{"formula": "AgAlS2 (silver aluminum sulfide)", "sg": "P3m1, No. 156", "case": "+1% uniaxial strain along [11-20]", "xc": "r²SCAN", "atomic volume [Å³/atom]": 18.4, "measured": "unstrained AgAlS2 (P3m1): volume 18.14 Å³/atom (diffraction)"}
{"formula": "LaAu intermetallic", "sg": "Pnma, No. 62", "xc": "HSE", "atomic volume [Å³/atom]": 27.8}